crystal & space group & case & method & remark & result & expt. \\
\hline
In3ScY2Se6 & C2/m, No. 12 & - & DFT-HSE06 & - & calculated minimum direct band gap 1.503 eV & - \\
α-tellurium dioxide & - & -1% uniaxial strain along [001] & DFT (LDA) & - & calculated minimum direct band gap 2.999 eV & unstrained TeO2 (alpha-TeO2 (paratellurite), P41212): smallest direct gap 3.79 eV (powder, diffuse reflectance spectroscopy) \\
Sr2Pd3O5 & Cmmm & - & DFT-HSE06 & doubtful & calculated minimum direct band gap 1.069 eV & - \\
Al4NAs2P & P3m1 & - & DFT-HSE06 & - & calculated minimum direct band gap 0.499 eV; directionally averaged hole effective mass (harmonic mean) 0.344 m0; modulus of rigidity (Hill average) 33.40 GPa; aggregate Young's modulus Y (VRH) 89.44 GPa; C11 125.9 GPa; C12 86.01 GPa & - \\
Bi2Sb4SeTe8 & Cm, No. 8 & nanosheet, 2 layers & PBEsol+D3 & - & calculated minimum direct band gap 0.529 eV & - \\
thallium hexafluoroarsenate & R-3m, No. 166 & - & GW (G0W0@PBEsol) & - & calculated minimum direct band gap 8.818 eV & - \\
Al5P2As2Sb & I-4m2 & - & HISS+SOC & - & calculated minimum direct band gap 1.837 eV & - \\
BiAs3Se6 (010) surface & P21/m, No. 11 & 5.7 Å film & HISS+SOC & - & calculated minimum direct band gap 1.042 eV & - \\
Y2InSc3N6 & Pmmm, No. 47 & - & LAK & - & calculated minimum direct band gap 1.083 eV & - \\
Zr3TiSSe7 & P3m1, No. 156 & +1% biaxial strain in the (0001) plane & DFT (LDA) & doubtful: the gap is so narrow that the bands may be crossed or inverted & calculated minimum direct band gap 0.197 eV & - \\
TlKO & C2/m, No. 12 & -2.4% uniaxial strain along [010] & DFT (LDA) & - & calculated minimum direct band gap 1.719 eV & - \\
rock-salt potassium bromide & - & +3% uniaxial strain along [111] & DFT-HSE06 & - & calculated minimum direct band gap 5.479 eV & unstrained KBr (Fm-3m): band gap 7.5 eV \\
SnK2H6 & P-3m1, No. 164 & - & DFT-PBEsol & - & calculated minimum direct band gap 1.002 eV & - \\
yttrium orthovanadate & P4/nbm, No. 125 & - & DFT-HSE06 & - & calculated minimum direct band gap 3.731 eV & YVO4 (I41/amd): band gap 3.7 eV (phosphor host, Eu activated) \\
CdSr2O3 & Immm, No. 71 & on the lattice of Ca2CdO3 & DFT-HSE06 & - & calculated minimum direct band gap 1.712 eV & - \\
rhombohedral AlBiO3 & R3c, No. 161 & - & DFT-HSE06 & - & calculated minimum direct band gap 4.135 eV & - \\